First-principles data

r²SCAN + spin-orbit coupling predicts that electron transport in lanthanum oxysulfate [C2/c] has a 900 K Seebeck coefficient when doped to 1e+18 carriers per cubic centimeter of -797 μV K⁻¹, a 900 K Seebeck coefficient when doped to 1e+19 carriers per cubic centimeter of -599 μV K⁻¹, a 900 K Seebeck coefficient when doped to 1e+20 carriers per cubic centimeter of -401 μV K⁻¹ and a 900 K Seebeck coefficient when doped to 1e+21 carriers per cubic centimeter of -212 μV K⁻¹.
DFT (r2SCAN) gives the (010) facet of Ag5SiO4 [Pnnm] (top layer O, then 2 O) a change in distance of the outermost O atoms from the slab midplane on relaxation of -0.20 Å.
r²SCAN+U and HSE06 gives vanadium dioxide [C2/m] a largest ω_LO among the polar modes of 923 1/cm.
r²SCAN+rVV10 predicts that CsSnSe3 [P-1] has a rigidity modulus of 8.0 GPa, an E of 20.8 GPa, a Poisson's ratio of 0.30, a density of 4.80 g/cm³, a B of 10.9 GPa and a universal anisotropy factor A_U of 8.1. When CsSnSe3 (P-1) is measured, the density is 4.762 g/cm³ (triclinic, single crystal, X-ray density).
r²SCAN+rVV10 gives Sn(100) on LaInO3(001) (orthorhombic perovskite structure) an equilibrium interfacial distance d_0 of 2.01 Å.
DFT (r2SCAN) gives AlB2-type yttrium diboride an average volume per atom of 12.2 Å³/atom. In experiments on YB2 (P6/mmm), the volume is 11.98 Å³/atom (diffraction).
r²SCAN shifted to the HSE06 gap gives AgPdF4 [C2/m] a long-wavelength index of refraction of 2.37, an ε_∞ of 5.60, an optical constant n at 589 nm of 3.75, a long-wavelength birefringence of 0.488, a birefringence (λ = 589 nm) of 2.074 and an E_onset (direct absorption, α = 1/μm) of 1.60 eV.
r²SCAN+rVV10 gives PdCu3(111) (Pm-3m) on C(111) (Fd-3m), fit 4 a shortest interatomic distance across the interface of 2.02 Å.
hybrid DFT (HSE06) gives Cs4AuBr3 [Cmmm] a calculated E_g (direct) of 4.10 eV, a calculated E_gap with SO coupling of 3.92 eV and a calculated direct band gap with SOC of 4.04 eV.
DFT (r2SCAN) gives Fe6Ga2N (iron gallium nitride) [P4/mmm] a spontaneous magnetization of 0.62 T and a spin polarization at the Fermi level of 11 %.
HSE06 + spin-orbit coupling gives electron transport in Ag4ZrSe4 (silver zirconium selenide) [I-42m] a 300 K Seebeck coefficient when doped to 1e+18 carriers per cubic centimeter of -360 μV K⁻¹, a 300 K Seebeck coefficient when doped to 1e+19 carriers per cubic centimeter of -174 μV K⁻¹ and a 300 K Seebeck coefficient when doped to 1e+20 carriers per cubic centimeter of -51 μV K⁻¹.
DFT (r2SCAN) gives AgCd [Pm-3m] a ⟨V_Bader⟩(Ag) of 19.2 Å3 and a ⟨V_Bader⟩(Cd) of 18.2 Å3.
r²SCAN with HSE06 band edges gives the ZrO2/largely disordered Al3Ru interface, with 2 O/nm² at the interface (remark: a learned potential made the glass; doubtful) a hole barrier height of 4.228 eV.
DFT (r2SCAN) predicts that the (01-12) facet of ilmenite cadmium metastannate (top layer O, then O and Cd, from the bulk band edges) has an E_vac − E_CBM of 5.01 eV.
r²SCAN+U gives Ac2CuO4 (actinium copper oxide) [I4/mmm] a calculated E_g (direct) of 0.60 eV.
DFT (r2SCAN) gives Sc3AsS2 [Immm] an electron–phonon mass-enhancement parameter λ of 0.42, a relative contribution of the three lowest phonon branches to λ of 18 %, a superconducting T_c of 0.62 K, an anisotropic superconducting transition temperature of 0.74 K, a McMillan T_c of 0.70 K and a T_c^AD of 0.71 K.
DFT (r2SCAN) gives the La-Ni-Ga compound LaNi6Ga6 [Immm] a ρλ along the worst axis of 23.6 ×10⁻¹⁶ Ω m².
r²SCAN+rVV10 predicts that GdTeI [Pmmn] has a Gd-site μ_spin magnitude (incl. SOC) of 6.99 Bohr magnetons.
DFT (r2SCAN) predicts that C on Al's site next to Hf on Al's site in α-Al2O3 [R-3c] (remark: C_Al–Hf_Al(0) has rearranged away from the named sites) has a pair binding energy for C_Al (q = -1) + Hf_Al (q = +1) ⇌ (C_Al–Hf_Al) (q = 0) (energy cost of separating the pair) of 2.01 eV.
DFT (r2SCAN) gives the Mg-In-Sn compound MgInSn4 [C2/m] a real part ε_1 of the complex permittivity for 633 nm light of -28 and an imaginary part of the dielectric constant at a wavelength of 633 nm of 21.
r²SCAN + spin-orbit coupling predicts that electrons in HgZnSe2 [Cm] (remark: The undoped crystal's own electrons and holes change the coefficient by 10 μV/K or more up to 10¹⁸ per cm³ at 900 K, and the second set's often at heavier doping and lower temperature too. Those values hang on the gap, and on giving electrons and holes the same relaxation time. r2SCAN usually makes a gap too narrow. HSE06 gives these bands a gap of 0.84 eV) has a maximum power factor divided by relaxation time at 300 K of 0.81 ×10¹⁰ W/(m K² s), a maximum power factor divided by relaxation time at 600 K of 2.3 ×10¹⁰ W/(m K² s) and a maximum power factor divided by relaxation time at 900 K of 4.4 ×10¹⁰ W/(m K² s).
DFT (PBEsol) predicts that a neutral C vacancy (V_C) (site 2 of 4) in Zr6NbMoC8 (zirconium niobium molybdenum carbide) [C2/m] (supercell of 48 atoms) has a N(E) within ~0.4 eV of E_F of 0.250 states/eV per atom.
r²SCAN+rVV10 with HSE06 band edges predicts that a Se vacancy (V_Se) in cristobalite-like germanium diselenide [I-42d] (at the allowed chemical potentials that minimize its formation energy) has a formation energy E_f of the defect with charge +2 for a Fermi level at the top of the valence band of 0.73 eV, a formation energy E_f of the defect with charge +1 for a Fermi level at the top of the valence band of 1.51 eV, a formation energy E_f of the defect with charge 0 for a Fermi level at the top of the valence band of 1.06 eV, a formation energy E_f of the defect with charge -1 for a Fermi level at the top of the valence band of 2.43 eV and a formation energy E_f of the defect with charge -2 for a Fermi level at the top of the valence band of 3.98 eV.
EAM (force field) predicts that MoSi2-type Zr2Pd has a lowest Γ-point phonon frequency excluding acoustic modes (imaginary reported as negative) of 144.5 1/cm.